First-principles data

crystal; symmetry; system; functional; remark; result; measured
Al2BaGe2; I4/mmm, #139; -; r²SCAN; -; "interband ε2 (3 eV) 18; interband ε2 (5 eV) 6.0"; -
Pd3Rh3Ti2; Pmmm, #47; -; r²SCAN; -; calculated band gap 0.00 eV; -
Ti3Zr2Pb5O15; Cmm2, #35; -; HSE06; -; volume 13.7 Å³/atom; -
YLa2Mg; P4mm, #99; -; HSE06; -; calculated band gap 0.00 eV; -
Ta12O29; C2/m, #12; -; r²SCAN; -; "states at Fermi level with spin-orbit coupling 0.21 per eV per atom; cohesive energy with spin-orbit coupling 7.25 eV/atom"; -
Y8P3S4; C2/m; -; r²SCAN; -; bulk modulus 88 GPa; -
VFe4Ga; Cmmm; -; r²SCAN; -; "unscreened plasma energy of free electrons 3.94 eV; least unscreened plasma energy over polarisations 3.50 eV; lowest plasmon 15.90 eV; sunlight absorbed by an opaque piece 42 %; daylight through a 10 nm film 18 %; width of hyperbolic range 0.00 eV"; -
Co3Ga; Fm-3m; -; r²SCAN; -; volume 11.4 Å³/atom; -
AuKO2; Pmmm, #47; -; r²SCAN; -; "hole mass (along a) 1.1 m_e; hole mass (along b) 2.5 m_e; hole mass (along c) 3.7 m_e"; -
Ag2GeSe2S; Cmc21, #36; -; r²SCAN + SOC; The undoped crystal's own electrons and holes change the coefficient by 10 μV/K or more up to 10¹⁸ per cm³ at 600 K and up to 10¹⁹ at 900 K, and the second set's often at heavier doping and lower temperature too. Those values, of which some even have their sign reversed, hang on the gap, and on giving electrons and holes the same relaxation time. r2SCAN usually makes a gap too narrow. HSE06 gives these bands a gap of 1.05 eV; "undoped Seebeck coefficient (c, 300 K) -739 μV/K; undoped Seebeck coefficient (c, 600 K) -388 μV/K; undoped Seebeck coefficient (c, 900 K) -267 μV/K"; -
NiZrHf2; P4/mmm, #123; Y_Hf defect, site fraction 1/16; r²SCAN; -; density of states within about 0.4 eV of the Fermi level 0.944 states/eV per atom; -
GeCl2; P212121; -; LDA; -; volume 24.2 Å³/atom; -
Zr7O11N2; P1, #1; -; HSE06; -; "calculated least direct gap 4.60 eV; calculated band gap with spin-orbit coupling 4.54 eV"; -
NbC2H6SeCl5; Cmc21, #36; -; r²SCAN+rVV10 shifted to the HSE06 gap; -; "calculated onset above band gap 0.07 eV; onset of direct absorption at 10 per μm 2.77 eV; direct absorption at 589 nm 0.00 per μm; efficiency of an ideal solar cell 0.5 μm thick by direct absorption 8.5 %"; -
Cr(PO4)F; C2/c; at 300 K; r²SCAN+U; -; "lattice thermal conductivity 7.1 W/(m K); isotopically pure lattice thermal conductivity 7.1 W/(m K); lattice thermal conductivity in 100 nm grains 5.6 W/(m K); lattice thermal diffusivity 3.0 mm²/s; isochoric heat capacity 2.38 MJ/(m³ K); heat capacity weighted anharmonic linewidth percent of frequency 1.6"; -
Y2CaS4; Cmcm, #63; -; r²SCAN; -; "shear modulus 33.9 GPa; Young's modulus 87.4 GPa; Poisson ratio 0.29; density 3.45 g/cm³; hydrostatic bulk modulus 68.5 GPa; universal anisotropy index 0.62"; Y2CaS4 (Yb3S4 type, Pnma): density = 3.48 g/cm³ (low-temperature modification, X-ray)
C10H8Br2CdCl2N2; P21/c, #14; -; r²SCAN+rVV10; -; "nearest neighbours (H–C) 1.08 Å; nearest neighbours (N–C) 1.34 Å; nearest neighbours (C–C) 1.39 Å; nearest neighbours (C–Br) 1.89 Å; nearest neighbours (N–Cd) 2.36 Å; nearest neighbours (H–Cl) 2.63 Å"; -
W3Ta4; R-3m, #166; -; r²SCAN; -; "reflectance (450 nm) 51 %; reflectance (550 nm) 54 %; reflectance (633 nm) 55 %; reflectance (650 nm) 55 %"; -
Ni5Mg7Ca; Imm2, #44; -; r²SCAN; -; "plasma frequency 3.89 eV; rms Fermi velocity 4.40 ×10⁵ m/s; resistivity times mean free path 15.3 ×10⁻¹⁶ Ω m²; lowest plasma frequency 3.12 eV; highest plasma frequency 4.54 eV; resistivity times mean free path along best axis 11.9 ×10⁻¹⁶ Ω m²"; -
Ga2Ir7Sr3; R-3m, #166; -; r²SCAN; -; resistivity times mean free path along worst axis 62.7 ×10⁻¹⁶ Ω m²; -
HgCuKS2; P2/c, #13; -; r²SCAN+rVV10 shifted to the HSE06 gap; -; "calculated onset above band gap 0.51 eV; onset of direct absorption at 10 per μm 3.31 eV; direct absorption at 589 nm 0.00 per μm; efficiency of an ideal solar cell 0.5 μm thick by direct absorption 3.8 %"; -
C11H9F2NO2; P-1, #2; -; r²SCAN+rVV10; -; "elastic constant (C44) 9.5 GPa; elastic constant (C55) 8.2 GPa; elastic constant (C66) 9.0 GPa; elastic constant (C14) 0.2 GPa; elastic constant (C15) 2.5 GPa; elastic constant (C16) 4.1 GPa"; -
Pt2BaP; I41/amd, #141; (116) slab, top layer half a layer of Pt, then BaPtP; r²SCAN+rVV10; -; surface energy 0.97 J/m2; -
AuHo; Cmcm, #63; -; r²SCAN; -; volume 23.1 Å³/atom; AuHo (Pm-3m): volume = 22.20 Å³/atom (diffraction)
WNi3Zn2; P4/mmm; -; AM05; -; density of states within about 0.2 eV of the Fermi level 0.538 states/eV per atom; -
Sr4NF5; Immm; -; HSE06; -; "calculated least direct gap 2.83 eV; calculated band gap with spin-orbit coupling 2.73 eV"; -
C12H14CoN4O6; P-1, #2; -; r²SCAN+rVV10; -; "electron density of states mass 1.7 m_e; effective density of conduction states at 300 K 5.7e+19 per cm³; distance to the next conduction band of its spin 0.12 eV; distance to the conduction bottom of the other spin 0.01 eV; hole density of states mass 14 m_e; effective density of valence states at 300 K 1.3e+21 per cm³"; -
BaMn2O4(O2)2; Fddd; -; r²SCAN; -; "rms displacement at 298 K (O, a) 0.088 Å; rms displacement at 298 K (O, b) 0.132 Å; rms displacement at 298 K (O, c) 0.129 Å"; -
BaNO3Cl; Pnma, #62; K_Ba defect; r²SCAN with HSE06 band edges; further charges may be stable; emission width at 300 K (electron capture at charge 0) 0.72 eV; -
SnRu4Sc3; Im-3m, #229; -; PBEsol; -; calculated band gap 0.00 eV; -
ZnMoF6; C2/m; -; HSE06; -; calculated layer band gap 2.28 eV; -
P63/mmc MoS2(0001) on P21/m PbTi3O7(001); -; -; r²SCAN+rVV10 with HSE06 band edges; -; "valence offset (film less substrate) 1.13 eV; conduction offset (film less substrate) -0.71 eV"; -